Task: estimate the GGA-PBEsol result for Zr2ReIn [P4/mmm].
Answer: enthalpy of formation -0.3 eV/atom

Q: What does r2SCAN+rVV10 give for C12H14N2O8S2 [P21/c]?
A: The enthalpy of formation is -0.4 eV/atom.

Q: What does r²SCAN give for KLiBeH4 [P2_1/m]?
A: The enthalpy of formation is -0.4 eV/atom.

Q: What does r²SCAN give for La3Ga2AlO9 [P-3m1]?
A: The enthalpy of formation is -3.2 eV/atom.

Q: What does r²SCAN give for Ba7Al3N2 [P2/m]?
A: The enthalpy of formation is -0.3 eV/atom.

Task: estimate the GGA-PBEsol result for a sheet of Hg3Ga3Se4Te2.
Answer: enthalpy of formation -0.2 eV/atom

Q: What does r2SCAN+rVV10 give for C12H10BrNO [P-1]?
A: The enthalpy of formation is 0.0 eV/atom.

Task: estimate the r²SCAN result for Ca4AcO(BO3)3 [Cm].
Answer: enthalpy of formation -3.2 eV/atom

Task: estimate the r²SCAN result for Mg3PdAu2 [P4/mmm].
Answer: enthalpy of formation -0.6 eV/atom

Task: estimate the PET-OMat-S (machine-learned potential) result for Co2N (dicobalt nitride) [P-31m].
Answer: enthalpy of formation 0.1 eV/atom

Task: estimate the GGA-PBEsol result for ScRu2RhB2 [Cmmm].
Answer: enthalpy of formation -0.5 eV/atom

Q: What does DFT-LDA give for rhombohedral lanthanum iron oxide (remark: doubtful)?
A: The enthalpy of formation is -2.8 eV/atom.
In experiments on LaFeO3 (Pnma), the formation enthalpy is -1351 kJ/mol (compiled experimental thermochemistry).

Task: estimate the r²SCAN result for WFe6Al5 [Cmmm].
Answer: enthalpy of formation -0.1 eV/atom

Q: What does r2SCAN+rVV10 give for I-copper(I) tetrathiomolybdate [I-42m]?
A: The enthalpy of formation is -0.5 eV/atom.

Q: What does r²SCAN give for Ba2Ti4O9F2 [C2/m]?
A: The enthalpy of formation is -3.5 eV/atom.

Q: What does r²SCAN give for Th3Pt3Sb4 [I-43d]?
A: The enthalpy of formation is -1.3 eV/atom.

Task: estimate the TM result for Hf2N (dihafnium nitride) [I4_1/amd].
Answer: enthalpy of formation -1.3 eV/atom

Task: estimate the r²SCAN result for V3Se2S2 [C2/m].
Answer: enthalpy of formation -1.2 eV/atom

Q: What does r²SCAN give for La4Ag2N [I4/mmm]?
A: The enthalpy of formation is -0.6 eV/atom.

Q: What does r2SCAN+U give for Sr2CrWO6 [I4/mmm]?
A: The enthalpy of formation is -2.8 eV/atom.

Task: estimate the r2SCAN+rVV10 result for RbCdSb [P4/nmm].
Answer: enthalpy of formation -0.5 eV/atom

Q: What does r2SCAN+rVV10 give for RbMgBi [P4/nmm]?
A: The enthalpy of formation is -0.6 eV/atom.

Task: estimate the r²SCAN result for Nb5N4 [P321].
Answer: enthalpy of formation -1.2 eV/atom

Q: What does r²SCAN give for CuZn11Mo12O48 [P1]?
A: The enthalpy of formation is -2.0 eV/atom.